Computed values

ordered ZnGe<sub>0.5</sub>Si<sub>0.5</sub>N<sub>2</sub> (I-42m, No. 121) (-2% uniaxial strain along [001]) was studied in DFT-HSE06, where its theoretical energy band gap equals 3.31 eV.
Within DD-r²SCANH with spin-orbit coupling, zinc-blende cadmium sulfide (F-43m, No. 216) is found to have a theoretical energy band gap of 2.59 eV. Experimentally, it has a band gap of 2.4 eV (sphalerite).
Within DFT-HSE06, Sr<sub>2</sub>As (Pnnm, No. 58) is found to have a theoretical energy band gap of 0.00 eV.
Within r²SCAN+U+rVV10, TlMnAsI<sub>6</sub> (P312, No. 149) is found to have a theoretical energy band gap of 1.91 eV.
BaSiTe<sub>3</sub> (P-1, No. 2) was studied in r²SCAN+rVV10, where its theoretical energy band gap equals 1.20 eV.
Within TM, Zr<sub>2</sub>TiAl (Fm-3m, No. 225) is found to have a theoretical energy band gap of 0.00 eV.
Within DFT-r2SCAN, Y<sub>3</sub>Ru<sub>2</sub>Ga (P4/mmm, No. 123) is found to have a theoretical energy band gap of 0.00 eV.
ordered ZnSe<sub>0.4</sub>Te<sub>0.6</sub> (Imm2, No. 44) was studied in M06-SX, where its theoretical energy band gap equals 2.00 eV.
Within GFN1-xTB (tight binding), Ge<sub>3</sub>Si<sub>2</sub>C (P3m1, No. 156) is found to have a theoretical energy band gap of 0.00 eV.
The (10-10) surface of Hf3RhCo2Al3 (P-62m) (5.9 Å film) was studied in DFT-HSE06, where its theoretical energy band gap equals 0.00 eV.
GdPSe3S (P-1) was studied in r²SCAN+rVV10, where its theoretical energy band gap equals 1.63 eV.
Sn<sub>3</sub>GeO<sub>5</sub> (P2<sub>1</sub>, No. 4) was studied in DFT-HSE06, where its theoretical energy band gap equals 2.38 eV.
scandium(III) sulfide (Sc<sub>2</sub>S<sub>3</sub>) (R-3c, No. 167) was studied in DFT-r2SCAN, where its theoretical energy band gap equals 1.90 eV. Experiment gives Sc2S3 (Fddd) a band gap of 2.8 eV.
Within DFT-HSE06, cobalt monogermanide (CoGe) (Pnma, No. 62) is found to have a theoretical energy band gap of 1.15 eV. In the lab, CoGe (P213) shows a band gap of 0 eV (metallic, no gap).
Within DFT-HSE06, LaNi2As2 (P-3m1) (on the lattice of SrNi2As2) is found to have a theoretical energy band gap of 0.00 eV.
Within DFT-HSE06, Na<sub>2</sub>PbUTe<sub>4</sub> (P2/m, No. 10) is found to have a theoretical energy band gap of 1.33 eV.
Sr<sub>2</sub>PdPtSn<sub>4</sub> (Amm2, No. 38) was studied in DFT-r2SCAN, where its theoretical energy band gap equals 0.00 eV.
Hf<sub>2</sub>TiGeO<sub>8</sub> (C222, No. 21) was studied in GW (G0W0 from PBEsol), where its theoretical energy band gap equals 4.95 eV.
Mg<sub>2</sub>ZnN<sub>2</sub> (I4/mmm, No. 139) (-2.4% biaxial strain in the (100) plane) was studied in vdW-DF-cx (remark: doubtful: the gap is so narrow that the bands may be crossed or inverted), where its theoretical energy band gap equals 0.11 eV.
Within r²SCAN+rVV10, HfTi2Pt (Ama2) is found to have a theoretical energy band gap of 0.00 eV.
Within DFT-r2SCAN, BaCd (Pm-3m, No. 221) is found to have a theoretical energy band gap of 0.00 eV.
C<sub>4</sub>H<sub>10</sub>Cl<sub>2</sub>N<sub>10</sub>Zn (C2/c, No. 15) was studied in DFT-HSE06, where its theoretical energy band gap equals 5.73 eV.
Within DFT-HSE06, LiScCr<sub>2</sub>O<sub>8</sub> (I-4m2, No. 119) is found to have a theoretical energy band gap of 3.13 eV.
Na3Cr(PO4)2 (C2/m) was studied in r²SCAN+U, where its theoretical energy band gap equals 3.42 eV.
CdBeTe<sub>2</sub> (Pna2<sub>1</sub>, No. 33) was studied in HSE06+D3, where its theoretical energy band gap equals 2.67 eV.
Within GAM, Sc<sub>4</sub>Ru<sub>3</sub>Pd (I4<sub>1</sub>/amd, No. 141) is found to have a theoretical energy band gap of 0.00 eV.
CsSb(PO4)2 (R-3) was studied in DFT-HSE06, where its theoretical energy band gap equals 5.25 eV.
Sr<sub>3</sub>Ga<sub>2</sub>O<sub>6</sub> (I4/mmm, No. 139) was studied in G0W0 with spin-orbit coupling, where its theoretical energy band gap equals 3.47 eV.
Within DFT-HSE06, LiNpF<sub>5</sub> (C2/c, No. 15) is found to have a theoretical energy band gap of 4.15 eV.
silver bismuth sulfide (AgBiS<sub>2</sub>) (I4<sub>1</sub>/amd, No. 141) was studied in DFT-HSE06, where its theoretical energy band gap equals 0.83 eV. When AgBiS2 (cubic distorted rocksalt, Fm-3m) is measured, the optical gap is 0.9 eV (bulk).
Within r²SCAN+rVV10, LaYRu (I4mm, No. 107) is found to have a theoretical energy band gap of 0.00 eV.
Li<sub>2</sub>PbHgF<sub>8</sub> (C2/m, No. 12) was studied in DFT-r2SCAN, where its theoretical energy band gap equals 2.39 eV.